Calculated properties

formula, symmetry, case, theory, remark, result, experimental value
Y₄CuIn₃, P4/mmm, -, r²SCAN, -, Y 4d partial density of states at the Fermi level per eV per Y atom 0.86; Cu 3d partial density of states at the Fermi level per eV per Cu atom 0.15; In 5s partial density of states at the Fermi level per eV per In atom 0.037; In 5p partial density of states at the Fermi level per eV per In atom 0.26, -
(010) K₂ThAu₂Te₄ surface, C2/m, 9.1 Å film, MS-B86bl, -, calculated E_gap 1.06 eV, -
L12 PtCu₃, -, -, r2SCAN-L, -, average DOS within approximately ±0.2 eV of the Fermi level 0.426 states/eV per atom, -
BaBi₂O₆, Fddd, -, r²SCAN, -, electron effective mass along [001] 0.46 m_0; electron effective mass along a 0.50 m_0; electron effective mass along b 0.51 m_0, -
Mg₂SbSe, R3̄m, -, r²SCAN, -, "L* 72; CIELAB a* 1; CIELAB b* 26; CIE 1976 a,b chroma 26", -
CoNi₂, Cmcm, -, r²SCAN, -, reflectivity for light of wavelength 450 nm 67 %; reflectivity for light of wavelength 550 nm 66 %; reflectivity for light of wavelength 633 nm 66 %; reflectivity for light of wavelength 650 nm 66 %, -
MgCu₆Al₂, C2/c, -, r²SCAN, -, absolute value of the nuclear quadrupole coupling constant of aluminum 1.45 MHz; max. NQR freq. (Al) 0.390 MHz, -
Cu₂ZnI₄, P4̄2m, -, r²SCAN, -, calculated max. energy gap near E_F 1.816 eV; calculated energy gap between occupied and unoccupied states 1.816 eV, "Cu2ZnI4 (I-42m): band gap = 3.1 eV (film, optical absorption)"
SrInSn₄, Immm, -, r²SCAN, "metallic, and in good metals electrons carry most of the heat", B/G ratio 1.90; longitudinal sound velocity 3.25 km/s; S-wave velocity V_S 1.81 km/s; mean sound velocity v_m 2.01 km/s; Debye temp. 194 K; minimum lattice thermal conductivity 0.40 W/(m·K), -
hcp Ag, P63/mmc, "(10-10) surface, ending in Ag over Ag", r²SCAN, -, outward displacement of the outermost Ag atoms relative to the slab centre -0.07 Å, -
CsGdPo₂, R3̄m, -, r2SCAN+rVV10, -, avg. Bader charge (Cs) 0.73 e; avg. Bader charge (Gd) 1.71 e; avg. Bader charge (Po) -1.22 e, -
Ag2Si2O5, Pbcn, -, r²SCAN, -, electron band mass 0.64 m_0, -
TiMnRhGe, F4̄3m, +1.6% biaxial strain in the (001) plane, r²SCAN, -, ΔE vs. the undeformed cell 8.353 meV atom⁻¹; mean in-plane stress (negative in compression) 6.259 GPa, -
tetragonal lanthanum oxybromide (001)/tetragonal titanium aluminide (110) stack, -, -, r2SCAN+rVV10, an idealized interface; this method failed its lab check, inverse interfacial capacitance density including ionic relaxation -0.1 m²/F; interface contribution to EOT (relaxed ions) 0.0 Å, -
La₄SnSe₂S, Imma, -, r2SCAN+rVV10, -, mean atomic volume 29.4 Å³ per atom, -
face-centered cubic aluminum (111)/orthorhombic zinc germanium nitride (100) stack, -, -, r2SCAN+rVV10, this method failed a lab check: work of separation, work per unit area to separate the interface into two free surfaces 1.98 J/m2, -
MgHg₂Be₂S₅, Imm2, -, HSE, -, mean atomic volume 20.1 Å³ per atom, -
Ge₅Te₄Se, I4/mmm, -, r2SCAN+rVV10, -, K_0 54 GPa, "Ge5Te4Se (alloy, R3m): bulk modulus = 45 GPa (synchrotron powder XRD in a diamond anvil cell)"
Fe₃AuO, Cmcm, -, r²SCAN, -, Fe 3d partial density of states at the Fermi level per eV per Fe atom 0.40; Au 5d partial density of states at the Fermi level per eV per Au atom 0.076; O 2p partial density of states at the Fermi level per eV per O atom 0.090, -
Cr₃Se₈, R3̄, -, r²SCAN, -, local magnetic moment on Cr 2.84 μB, -
SrTiTeO6, P312, electrons, HSE06+SOC, -, thermopower S with 1e+18 carriers/cm³ at 900 K -648 uV/K; thermopower S with 1e+19 carriers/cm³ at 900 K -450 uV/K; thermopower S with 1e+20 carriers/cm³ at 900 K -257 uV/K; thermopower S with 1e+21 carriers/cm³ at 900 K -92 uV/K, -
CuAuSeO4, P1, -, r2SCAN+rVV10, -, mean atomic volume 13.1 Å³ per atom, -
Zr₂SeS₃, C2/m, at 300 K, r2SCAN+rVV10, -, 50% thermal conductivity accumulation frequency at 100 nm grain size 65 cm-1; 90% thermal conductivity accumulation frequency at 100 nm grain size 129 cm-1, -
Ba₃Ga₄Al₄, Immm, -, r²SCAN, "metallic, and in good metals electrons carry most of the heat", B/G ratio 1.39; longitudinal sound velocity 4.42 km/s; S-wave velocity V_S 2.68 km/s; mean sound velocity v_m 2.96 km/s; Debye temp. 296 K; minimum lattice thermal conductivity 0.61 W/(m·K), -
Chevrel-phase DyMo₆Se₈, -, -, r²SCAN, -, reflectivity for light of wavelength 450 nm 43 %; reflectivity for light of wavelength 550 nm 44 %; reflectivity for light of wavelength 633 nm 44 %; reflectivity for light of wavelength 650 nm 44 %, -
V₂RhPd₅, Pbam, -, r²SCAN, -, total magnetic moment per atom 0.00 μB per atom, -
InF3, R-3c, "interstitial H, in the growth that favours it most", r2SCAN with HSE06 band edges, -, formation energy (E_F = E_g/2) -0.55 eV, -
HfTi₂GaC, P4/mmm, -, r²SCAN, -, "absorption cross section per particle volume (C_abs/V) for a small sphere immersed in water, 400 to 700 nm 8.8 μm²/μm³; absorption cross section per particle volume (C_abs/V) for a small sphere immersed in water, 700 to 1350 nm 5.2 μm²/μm³", -
ZnGaAsS, R3m, "Mg on Ga's site, in the growth that favours it most", r2SCAN with HSE06 band edges, -, ΔE_f(q = 0) with the Fermi energy at the VBM 1.73 eV; ΔE_f(q = -1) with the Fermi energy at the VBM 1.77 eV, -
MgZnSe₂, R3̄m, -1.2% biaxial strain in the (10-10) plane, HSE, -, calculated lowest direct bandgap 1.550 eV, -
rhombohedral RbSmO₂ (0001)/cubic sodium bromide (100), -, -, r2SCAN+rVV10 with HSE06 band edges, 4f levels left out, ΔE_v (RbSmO₂ relative to NaBr) 4.46 eV; ΔE_c (RbSmO₂ relative to NaBr) 4.00 eV, -
Sr₃V₁.₅Mn₀.₅O₇, I4/mmm, randomly substituted solid solution, r2SCAN+U, -, ΔH_mix -12.8 meV atom⁻¹; symmetric Margules parameter W -0.410 eV per shared site; crystal density 5.27 g/cm^3; volume in excess of the Vegard's law prediction 0.9 %, -